Computed values

Formula  Space group  Case  measured  Method  Remark  Result
CuYOSe  P4/nmm  substitutional vanadium on the copper site  -  r2SCAN with HSE06 band edges  -  spectral width of the emission at room temperature (h⁺ capture, initial q = 0) 0.41 eV
IrSi3P3  P21  -  -  r2SCAN meta-GGA  -  energy of the nonpolar reference structure relative to the polar phase 491 meV per atom
Cu3Fe2(SeO3)6  P21/c  -  -  r2SCAN+U  -  convex hull distance ΔE_hull 0.0 meV per atom; calculated density 4.52 g/cm^3
CoB  Pnma  -0.8% biaxial strain in the (001) plane  unstrained CoB (Pnma): volume = 7.86 Å³/atom (diffraction)  MACE-MPA-0 (machine-learned potential)  -  V/N 7.7 Å³/atom
AgCu3In4Te8  P1  -  -  r2SCAN+SOC  The undoped crystal's own electrons and holes change the coefficient by 10 μV/K or more up to 10¹⁸ per cm³ at 600 K and up to 10¹⁹ at 900 K, and the second set's often at heavier doping and lower temperature too. Those values, of which some even have their sign reversed, hang on the gap, and on giving electrons and holes the same relaxation time. r2SCAN usually makes a gap too narrow. HSE06 gives these bands a gap of 0.75 eV  ni at room temperature 5.5e+15 cm^-3; ni at 600 K 3.4e+17 cm^-3; ni at 900 K 2.1e+18 cm^-3
SrCaGa4O8  Imm2  -  -  HSE06 hybrid DFT  -  calculated band gap 4.76 eV
SnInPt2Ca  P21/m  -  -  r2SCAN meta-GGA  -  In quadrupolar coupling constant CQ (absolute value) 36.5 MHz; maximum indium nuclear quadrupole resonance (NQR) frequency 5.73 MHz; Vzz at the Sn nucleus -5.96 ×10²¹ V/m²; Sn quadrupolar asymmetry parameter ηQ 0.75
TiCu2Fr2Te4  C222  -  -  r2SCAN+D3(BJ)  -  static εr 9.1
Ca2GaGeN  P21/m  -  -  r2SCAN meta-GGA  -  V/N 20.2 Å³/atom
sodium iodide (110) (Fm-3m)/germanium dioxide (110) (P42/mnm) stack, lattice match 2  -  -  -  r2SCAN+rVV10  -  work per unit area to separate the interface into two free surfaces 0.848 J m-2; minimum interfacial distance 2.18 Å; interface dipole potential -1.26 eV
crystalline Nb3TaN4 on amorphous HfO2 with 2 O/nm² between them  -  -  -  r2SCAN meta-GGA  a learned potential made the glass; this method failed its lab check  metal gate effective work function 4.360 eV
Mo8Eu4KCs3O32  F222  -  -  r2SCAN meta-GGA  the magnetic order is undecided  net magnetization 0.50 Bohr magnetons per atom